Calculations on Cd1 Hg1 Se1 Te1 in Pm with MACE-MPA-0 (machine-learned potential) yield an atomic volume of 34 A^3/atom. Calculations on Co1 Hf1 Si1 in Pnma with MACE-MPA-0 (machine-learned potential) yield an atomic volume of 15 A^3/atom. With rVV10, we obtain for F6 In2 Zr1 in P-3m1 an atomic volume of 18 A^3/atom. Calculations on Ni34 O40 Ti3 in I4/mmm with r²SCAN+U yield an atomic volume of 10 A^3/atom. Calculations on Cs2 Ga2 P2 S9 in Pmn2₁ with r²SCAN+rVV10 yield an atomic volume of 29 A^3/atom. Calculations on Ge1 Sb2 Te1 in R3m with r²SCAN+rVV10 yield an atomic volume of 30 A^3/atom. With BEEF-vdW, we obtain for Cu2 Ge1 S2 Te1 in Imm2 (P = 12 GPa) an atomic volume of 19 A^3/atom. With DFT (r2SCAN), we obtain for Al1 Si1 Te3 in R-3 an atomic volume of 30 A^3/atom. With PET-OMat-S (machine-learned potential), we obtain for CaIr2RhAl4 in R-3m an atomic volume of 17 A^3/atom. Calculations on B6 Hf1 Nb5 in C2/m with DFT (r2SCAN) yield an atomic volume of 12 A^3/atom. With BEEF-vdW, we obtain for silicon carbide (SiC) in P3m1 (under biaxial strain of +3% in the (11-20) plane) an atomic volume of 11 A^3/atom. Experimentally, unstrained SiC (R3m) has a volume of 10.33 Å³/atom (diffraction). With r²SCANh, we obtain for Li2MnGaN4 in I-4 an atomic volume of 11 A^3/atom. With r²SCAN+rVV10, we obtain for Ag1 Sb1 Te3 in P-1 an atomic volume of 29 A^3/atom. Calculations on Bi2SiTe4 in R-3m with r²SCAN+rVV10 yield an atomic volume of 32 A^3/atom. Calculations on Ru1 Sn3 Sr1 in I4mm with DFT (r2SCAN) yield an atomic volume of 26 A^3/atom. With r²SCAN+rVV10, we obtain for Rb4Pt2AsP in Amm2 an atomic volume of 29 A^3/atom. Calculations on Ca2Ir2O7 in Fd-3m with DFT (r2SCAN) yield an atomic volume of 12 A^3/atom. With DFT (PBEsol), we obtain for Cu4 Ge4 Y3 in Immm (uniaxial strain ε = -1.5% along [001]) an atomic volume of 17 A^3/atom. With DFT (r2SCAN), we obtain for TaPt5 in Cmmm an atomic volume of 16 A^3/atom. With MACE-MPA-0 (machine-learned potential), we obtain for calcium iridate (CaIrO₃) in P6₃22 (P = 4 GPa) an atomic volume of 13 A^3/atom. Experimentally, CaIrO3 (Cmcm) at ambient pressure has a volume of 11.31 Å³/atom (293 K, diffraction). With DFT (r2SCAN), we obtain for B2 Ge1 Ti1 V4 in I4/mcm an atomic volume of 12 A^3/atom. Calculations on NaC₂O₃N₂H₃ in P2₁/m with DFT (r2SCAN) yield an atomic volume of 10 A^3/atom. In experiments on it, the volume is 10.03 Å³/atom (150 K, diffraction). Calculations on Ti4RhPd in P4/mmm (-1% biaxial strain in the (001) plane) with hybrid DFT (HSE06) yield an atomic volume of 15 A^3/atom. With AM05, we obtain for B2Al4P5As in P3m1 (-0.75% biaxial strain in the (0001) plane) an atomic volume of 18 A^3/atom. Calculations on Co1 Ga1 Ni2 in P4/mmm (uniaxial strain ε = -1% along [001]) with OFR2 yield an atomic volume of 11 A^3/atom. Calculations on Cs1 H2 I4 K1 in I422 (P = 1.5 GPa) with hybrid DFT (HSE06) yield an atomic volume of 35 A^3/atom. With DFT (PBEsol), we obtain for CdZn2Te3 in Cm an atomic volume of 30 A^3/atom. Calculations on Cr1 Zn16 Zr2 in R3m with DFT (r2SCAN) yield an atomic volume of 15 A^3/atom. With DFT (r2SCAN), we obtain for a random alloy of Gd0.875Y0.125NbO4 in C2/c an atomic volume of 13 A^3/atom. Calculations on NiAu2Sn4 in R-3m with DFT (PBEsol) yield an atomic volume of 22 A^3/atom. With DFT (r2SCAN), we obtain for SrTa4O11 in P6322 (-1% uniaxial strain along [1-100]) an atomic volume of 13 A^3/atom. In the lab, unstrained SrTa4O11 (P6322) shows a volume of 13.05 Å³/atom (295 K, diffraction). Calculations on SrPdFeBi2 in F222 with PET-OMat-S (machine-learned potential) yield an atomic volume of 27 A^3/atom.